Al2SiS (I-42d) by HSE06 -> calculated minimum direct energy gap 2.15 eV
Sr5ZnGa6S15 (Ama2) by r2SCAN -> calculated minimum direct energy gap 3.01 eV
K3Ho2ScO6 (C2/m) by HSE06 (remark: 4f levels left out) -> calculated minimum direct energy gap 5.62 eV
Ca2AgBiTe4 (Cmmm) by HSE06 -> calculated minimum direct energy gap 1.67 eV
KYbS2 (R-3m) by HSE06 -> calculated minimum direct energy gap 2.24 eV
LaMnRuO6 (P312) by HSE06 -> calculated minimum direct energy gap 2.68 eV
AgReCl4 (P-1) by HSE06 -> calculated minimum direct energy gap 2.56 eV
beta-K2SO4-type dirubidium molybdate by HSE06 -> calculated minimum direct energy gap 6.15 eV, calculated band-gap energy (incl. SOC) 6.15 eV
zinc-blende MnSe (F-43m) by HSE06 -> calculated minimum direct energy gap 3.26 eV, calculated band-gap energy (incl. SOC) 3.21 eV [observed: MnSe (F-43m): band gap 3.4 eV (film)]
NaSr2CrF8 (P2_1/c) by HSE06 -> calculated minimum direct energy gap 5.95 eV
C16H14O6 (Pba2) by r2SCAN+rVV10 -> calculated minimum direct energy gap 2.70 eV
Li3Tb2YS6 (C2/m) by HSE06 (remark: 4f levels left out) -> calculated minimum direct energy gap 3.34 eV
NaBeVS3 (Cmcm) by r2SCAN -> calculated minimum direct energy gap 0.44 eV
Na2Fe(CO3)(PO4) (P2_1/m) by HSE06 -> calculated minimum direct energy gap 3.60 eV
hexagonal diyttrium dioxide sulfide (P-3m1) by HSE06 -> calculated minimum direct energy gap 4.41 eV
Mg2Ge2AsP3 (C2) by HSE06 -> calculated minimum direct energy gap 2.03 eV, calculated band-gap energy (incl. SOC) 2.01 eV
Ge2SiF8 (C2/m) by HSE06 -> calculated minimum direct energy gap 6.14 eV, calculated band-gap energy (incl. SOC) 6.12 eV
Li7AlNb2O10 (P1) by HSE06 -> calculated minimum direct energy gap 5.15 eV, calculated band-gap energy (incl. SOC) 4.99 eV
BaYb2O4 (Pnma) by r2SCAN -> calculated minimum direct energy gap 0.54 eV, calculated band-gap energy (incl. SOC) 0.38 eV
NaBaBS3 (C2/m) by r2SCAN -> calculated minimum direct energy gap 2.86 eV
C10H10N4O2 (C2/c) by HSE06 -> calculated minimum direct energy gap 3.78 eV, calculated band-gap energy (incl. SOC) 3.75 eV
Rb5Mo4AsO16 (P-1) by r2SCAN -> calculated minimum direct energy gap 3.71 eV
Ca2Mg3WC4 (P-3m1) by r2SCANh -> calculated minimum direct energy gap 1.29 eV, density 4.32 g/cc
CaZnBr4 (Cmcm) by r2SCAN+rVV10 -> calculated minimum direct energy gap 3.87 eV
Lu2SeS2 (Immm) by HSE06 -> calculated minimum direct energy gap 3.22 eV, calculated band-gap energy (incl. SOC) 2.53 eV
Nb3SBr4Cl3 (P3m1) by r2SCAN+rVV10 -> calculated minimum direct energy gap 1.03 eV
ZnIn2SnCl6 (P1) by HSE06 -> calculated minimum direct energy gap 3.18 eV, calculated band-gap energy (incl. SOC) 2.98 eV, calculated direct band gap with SOC 3.08 eV
Ca3BeCdAs2S2 (R-3m) by HSE06 -> calculated minimum direct energy gap 1.97 eV, calculated band-gap energy (incl. SOC) 1.18 eV
Ga3O3N (P-6) by HSE06 -> calculated minimum direct energy gap 2.67 eV, calculated band-gap energy (incl. SOC) 2.67 eV
barium nickel diphosphate (BaNiP2O7) (P-1) by HSE06 -> calculated minimum direct energy gap 5.14 eV
NaRuH2Cl8 (C2/m) by r2SCAN+rVV10 -> calculated minimum direct energy gap 0.87 eV
Rb2Cu(SO4)2·6H2O (P2_1/c) by HSE06 -> calculated minimum direct energy gap 4.55 eV